First-principles data

tetragonal SrCuO2 in P4/mmm, tetragonal, using the SrAgO2 cell parameters by PBEsol+DMFT → largest lasting moment of a d shell in the paramagnet 0.040 μB, largest instantaneous moment of a d shell 0.541 μB, mass enhancement of the quasiparticles 1.039
orthorhombic AgCu2PS4 in Pmn2_1, orthorhombic, neutral V(P) defect, under phosphorus-rich conditions by r²SCAN → unrelaxed formation energy 4.75 eV, change of net moment 1.1 μB
cubic Be5Pt in F-43m, cubic by AM05 → volume 8.7 Å³ per atom
cubic CuZnSb in F-43m, cubic by r²SCAN → theoretical band gap 0.00 eV
monoclinic Y3Sc2InN6 in C2/m, monoclinic, Zr(Y) defect (site 1 of 2), 1 in every 9 substituted by r²SCAN → lattice constant a 10.53 Å, lattice constant b 4.739 Å, lattice constant c 6.649 Å, mean distance from the doped site to its 6 nearest neighbours 2.262 Å, change in volume per atom -1.355 %
Sc2HfGa, (110)-oriented slab, thickness t ≈ 9 Å (ordered-cell indices) by HSE06 → density of states within about 0.2 eV of the Fermi level 0.787 states/eV per atom
monoclinic Ba3P3N7 in P2/c, monoclinic by r²SCAN → elastic constant (C44) 23.1 GPa, elastic constant (C55) 75.4 GPa, elastic constant (C66) 37.3 GPa, elastic constant (C15) -14.3 GPa, elastic constant (C25) 9.1 GPa, elastic constant (C35) -25.4 GPa
m-ZrO2, C(O)-H(i) by r²SCAN (remark: C_O–H_i(+5) may not be converged; the host may rearrange around C_O(+4)) → binding energy (positive if they attract) (C_O(+4) + H_i(+1) → C_O–H_i(+5)) -0.28 eV
MgHgZn2S4 in R3m, (11-20) surface, 5.9 Å film by HSE06 → theoretical smallest direct gap 3.150 eV
cubic ZrIrBi in F-43m, cubic by the RPA on a second structure type (on r²SCAN's orbitals) → relative energy of the ZrBeSi-type form by the RPA 415 meV per atom
Lu2Cu2O5 in Pna21, (102) surface by r²SCAN+U+rVV10 (remark: may be polar) → surface energy 1.53 J/m²
tetragonal AgAlSe2 in P-4m2, tetragonal by r²SCAN+rVV10 and r²SCAN → mean longitudinal polar phonon 35 meV
Ba4SrCa8 in R-3m by r²SCAN → elastic constant (C11) 26.9 GPa, elastic constant (C12) 7.8 GPa, elastic constant (C13) 4.7 GPa, elastic constant (C33) 31.8 GPa, elastic constant (C44) 6.8 GPa, elastic constant (C14) 5.0 GPa
monoclinic SrLaMnSbO6 in Pc, monoclinic by Boltzmann equation in r²SCAN → share of the lattice thermal conductivity that is tunnelling between modes at 300 K by the Boltzmann equation in r2SCAN 11.29 %, mean width of the phonons, as a share of their frequency, in r2SCAN at 300 K 2.8 %
orthorhombic Ba5As2OS in Cmc2_1, orthorhombic, free holes by r²SCAN+SOC (remark: The undoped crystal's own electrons and holes change the coefficient by 10 μV/K or more up to 10¹⁸ per cm³ at 900 K, and the second set's often at heavier doping and lower temperature too. Those values hang on the gap, and on giving electrons and holes the same relaxation time. r2SCAN usually makes a gap too narrow. HSE06 gives these bands a gap of 1.12 eV) → Seebeck coefficient at 600 K (doping 1e+18 per cm³) 512 μV/K, Seebeck coefficient at 600 K (doping 1e+19 per cm³) 316 μV/K, Seebeck coefficient at 600 K (doping 1e+20 per cm³) 138 μV/K, Seebeck coefficient at 600 K (doping 1e+21 per cm³) 47 μV/K
wurtzite CuI, free holes by r²SCAN+SOC → highest power factor over relaxation time (300 K) 6.0 ×10¹⁰ W/(m K² s), highest power factor over relaxation time (600 K) 17 ×10¹⁰ W/(m K² s), highest power factor over relaxation time (900 K) 34 ×10¹⁰ W/(m K² s)
monoclinic K3Ag(SCN)4 in P2_1/c, monoclinic by r²SCAN → electrons per atom (filled shells, N 2p) 3.7, band centre from the valence band top (filled shells, N 2p) -3.20 eV, electrons per atom (filled shells, S 3p) 4.4, band centre from the valence band top (filled shells, S 3p) -2.36 eV
monoclinic C4HN7O3 in P2_1/c, monoclinic by r²SCAN+SOC → valence spin splitting 0.00 meV, valence spin splitting coefficient α 0.00 eV Å, conduction spin splitting 0.00 meV, conduction spin splitting coefficient α 0.00 eV Å
orthorhombic AlBr2Cl in Amm2, orthorhombic by r²SCAN+rVV10 → mean electron effective mass 0.65 electron masses
tetragonal Hf5Ru4In in P4/mmm, tetragonal by r²SCAN → states at the Fermi level per eV per atom of its element (Hf 5d) 0.38, states at the Fermi level per eV per atom of its element (Ru 4d) 0.18, states at the Fermi level per eV per atom of its element (In 5s) 0.012, states at the Fermi level per eV per atom of its element (In 5p) 0.26
V3S5 in P-1 by r²SCAN → mean Bader charge (V) 1.54 e, mean Bader charge (S) -0.93 e
a-S-Te-Ge (17 at.% Te and 15 at.% Ge, balance S) by r²SCAN with HSE06's shift (remark: a learned potential made the glass) → refractive index at 1550 nm 2.445
triclinic LiMn2TiO6 in P1, triclinic by HSE06 → theoretical band gap 1.48 eV
orthorhombic FePtNi3 in Cmcm, orthorhombic by PET-OMat-S (machine-learned potential) (remark: without LO-TO splitting) → highest zone-center phonon frequency 260 cm⁻¹
rhombohedral LiNbO3 in R3m, rhombohedral by r²SCAN → volume 12.4 Å³ per atom [observed: LiNbO3 (R3c): volume 10.62 Å³/atom (293 K, diffraction)]
inverse trirutile Cr2WO6 in P4_2/mnm, tetragonal, calculated at 300 K by r²SCAN+U → frequency below which heat is carried in 100 nm grains (50%) 115 cm-1, frequency below which heat is carried in 100 nm grains (90%) 303 cm-1
cubic Sc6SiGeC2 in Fm-3m, cubic, (001) in-plane biaxial strain of +0.8% by r²SCAN → density of states within about 0.2 eV of the Fermi level 0.460 states/eV per atom, energy relative to the unstrained cell 2.001 meV/atom, mean in-plane stress, positive in tension 2.236 GPa
hexagonal Sc4AsSe3 in P6_3/mmc, hexagonal, spin-orbit: if heavy by r²SCAN → resistivity at 300 K of a square wire 8 nm wide in r2SCAN, with any correction for spin-orbit coupling 40.1 μΩ cm
hexagonal NbNi2Al in P6_3/mmc, hexagonal by r²SCAN → density of states within about 0.2 eV of the Fermi level 0.563 states/eV per atom
rhombohedral Mn2Pd4AlSn in R-3m, rhombohedral by r²SCAN → bulk modulus 145 GPa
Pt8GaSi2 in C2/m by r²SCAN → reflectance (450 nm) 60 %, reflectance (550 nm) 63 %, reflectance (633 nm) 64 %, reflectance (650 nm) 64 %
tetragonal Ca2Zn4GaSi3 in P-4m2, tetragonal by r²SCAN → field gradient Vzz (Ca) 1.18 ×10²¹ V/m², field gradient's asymmetry (Ca) 0.30, quadrupole coupling size (Ca) 1.16 MHz, highest NQR line (Ca) 0.246 MHz, field gradient Vzz (Ga) -8.88 ×10²¹ V/m², field gradient's asymmetry (Ga) 0.00